- CaZr4(PO4)6 (R-3): r2SCAN+rVV10 rigidity modulus 40 GPa, tensile modulus 101 GPa
- 15R-ZnS, (0001)-plane biaxial strain: +1.5%: PBEsol (remark: without LO-TO splitting) highest Γ-point phonon frequency 332 cm⁻¹ [lab value: unstrained ZnS (F-43m): highest zone-centre phonon = 277 cm⁻¹ (Raman scattering at room temperature)]
- SrTiN2 (P4/nmm): r²SCAN heat of formation -1.61 eV per atom
- MgPd2Zn10 (Fmmm): r²SCAN DOS at EF 0.27 per eV per atom
- CdI2-type HfSe2: r2SCAN+rVV10 formation energy relative to the convex hull 0.0 meV per atom, cohesive energy per atom 5.58 eV per atom, theoretical density 7.38 g/cm^3, DFT+SOC formation energy -1.544 eV per atom [lab value: density = 7.46 g/cm³]
- K2NiZr2F12·6H2O (P21/c): r2SCAN+U B/G 2.55, longitudinal wave velocity 3.92 km/s, shear-wave speed cs 1.99 km/s, mean sound velocity vm 2.23 km/s, TD 299 K, minimum lattice thermal conductivity 0.89 W/(m K)
- monoclinic ScOF (P21/c): r²SCAN C46 -6.9 GPa
- SnS2 (Fd-3m): r²SCAN fixed-lattice el-ph contribution to dE_g/dT at 300 K -0.58 meV/K, band gap ZPR at fixed lattice parameters -136 meV, explicit electron-phonon contribution to the Eg shift at 300 K (zero-point plus thermal) -245 meV
- VTaNbC3 (P-3m1): r²SCAN theoretical density 9.541 g/cm^3, average distance from each atom to its closest neighbor 2.169 Å, lattice parameter a 3.103 Å, c-axis length 15.06 Å, average nearest-neighbor distance at the 6-coordinate V site 2.136 Å
- ZnCN2 (R-3m), -2% uniaxial strain along [1-100]: r2SCAN+rVV10 mean transverse strain ε_trans 0.528 %
- NaSr2Ta3O9 (P-3m1), neutral antisite Na on the Ta sublattice (Na_{Ta}) (site 2 of 2), 30-atom supercell, referenced to the pure elements: HSE06 (remark: doubtful: it includes the strain energy of another functional's geometry) formation energy E_f -0.38 eV
- Sr3Rh8B6 (Fmmm): r²SCAN theoretical density 8.05 g/cm^3, decomposition energy (negative if stable) -2 meV per atom, cohesive energy per atom 5.69 eV per atom, N(EF) 0.27 per eV per atom